Simulation summary

YTeCl in #129 by r2SCAN meta-GGA => calculated energy band gap 0.9 eV
KNO₃ (nitrate of potash) in #59 by r2SCAN meta-GGA => calculated energy band gap 3.6 eV
In₄As₂Se₃ in #44 by HSE06 hybrid DFT => calculated energy band gap 0.9 eV
NaAlSi in #129 by HSE06 hybrid DFT => calculated energy band gap 0.0 eV; vs lab value: band gap = 0 eV (a metal, no gap)
NaAgMnTe₂ in #156 by HSE06 hybrid DFT => calculated energy band gap 1.7 eV
ordered AlP₀.₅As₀.₅ in #115, +3% biaxial strain in the (001) plane by GW (G0W0@PBEsol) => calculated energy band gap 1.7 eV
Tl₂PoSe₄ in #12 by HSE06 hybrid DFT => calculated energy band gap 1.0 eV
CsAgH₂ in #227 by an optimally tuned hybrid with spin-orbit coupling => calculated energy band gap 4.2 eV
Au₂S₃ (gold trisulfide) in #43, (010)-oriented surface, 3.6 Å film by PBE+D3 (remark: doubtful: the gap is so narrow that the bands may be crossed or inverted) => calculated energy band gap 0.0 eV
LuO(OH) (lutetium oxide hydroxide) in #14 by HSE06 hybrid DFT => calculated energy band gap 5.9 eV
La₂GeBr₂ in #166, two-dimensional (2D) nanosheet, 1 layer by PBE0@PBE => calculated energy band gap 1.4 eV
MgZn2-type CaCd₂ by r2SCAN meta-GGA => calculated energy band gap 0.0 eV